Calculated properties

Task: estimate the r²SCAN result for monoclinic Hf$_{3}$Lu$_{2}$O$_{9}$ [Cm].
Answer: mean atomic volume 12.2 Å³ per atom

Q: What does r²SCAN give for orthorhombic FeNa$_{2}$O$_{3}$ [Cmc2$_{1}$]?
A: The density is 2.98 g/cm³ and the cohesive energy per atom is 4.18 eV atom⁻¹.

Task: estimate the PBE+D3(BJ) result for a two-dimensional (2D) nanosheet of tetragonal LaI$_{2}$ (lanthanum diiodide) [I4/mmm] (1 ML).
Answer: cleaving energy 0.34 J/m2

Q: What does r²SCAN give for Heusler GaNbRu$_{2}$ [Fm$\bar{3}$m]?
A: The heat of formation is -0.59 eV atom⁻¹.

Q: What does PBEsol+DMFT at 600 K with a fixed double counting give for tetragonal Fe$_{4}$ZrAs$_{2}$ [P4$_{2}$/mnm] (double counting: fixed, kelvin: 600)?
A: The smaller of the magnetic-ion shares of the valence and conduction band edge states in DMFT, taken as 0 when no gap exists or a wide band sets it is 0.0 %.

Q: What does r²SCAN give for monoclinic Ra2BaMoO6 (radium barium molybdenum oxide) [C2/m]?
A: The magnetic moment per atom is 0.00 μB/atom.

Task: estimate the r2SCAN+rVV10 result for Te replacing Br in tetragonal ordered CsI$_{0.5}$Br$_{0.5}$ [I4/mmm] (-0.8% biaxial strain in the (001) plane, 1/8 doping) (remark: doubtful: it includes the strain energy of another functional's geometry).
Answer: energy of substitution 3.29 eV

Task: estimate the PBEsol, for the best-conducting or the mean polarisation result for hexagonal TaHgS$_{2}$ [P6$_{3}$/mmc] (wavelength: 633, thickness: 200) (remark: above a zero of ε1 at 1.70 eV that is too damped to count).
Answer: lowest plasmon energy (best-conducting or mean polarization) 18.94 eV

Task: estimate the r2SCAN+rVV10 result for trigonal Mg$_{2}$CaCl$_{6}$ [P$\bar{3}$1m].
Answer: heat of formation -2.40 eV atom⁻¹

Q: What does GGA-PBEsol give for AlN (aluminum nitride) (ε_[1$\bar{1}$00] = +1.2%, uniaxial)?
A: The mean atomic volume is 10.5 Å³ per atom.
Experimentally, unstrained AlN (P63mc) has a volume of 10.43 Å³/atom (diffraction).

Task: estimate the GGA-PBEsol result for Sm7Tl6Si2 [Cmmm].
Answer: non-f band gap (PBEsol, valence from the Hubbard-I limit) 0.0 eV

Q: What does r²SCAN give for monoclinic TiNb$_{2}$O$_{7}$ (titanium niobium oxide) [Cm]?
A: The mean atomic volume is 13.3 Å³ per atom.

Q: What does HSE give for tetragonal V$_{2}$RuO$_{6}$ [P4$_{2}$/mnm]?
A: The E$_{g}$ (HSE06) is 1.61 eV.

Q: What does HSE give for orthorhombic SrLiP [Pnma]?
A: The calculated bandgap energy is 1.89 eV.

Q: What does GFN1-xTB (tight binding) give for orthorhombic BN (boron nitride) [Fmm2] ((010) plane strained biaxially by +0.5%)?
A: The calculated bandgap energy is 3.75 eV.
When unstrained BN (hexagonal, P63/mmc) is measured, the band gap is 5.9 eV.

Task: estimate the r2SCAN+D4 result for orthorhombic ordered Ga$_{0.5}$Al$_{0.5}$Cl$_{2}$ [Pnma].
Answer: density 2.40 g/cm³ and energy above the lowest-energy combination of other phases 25 meV per atom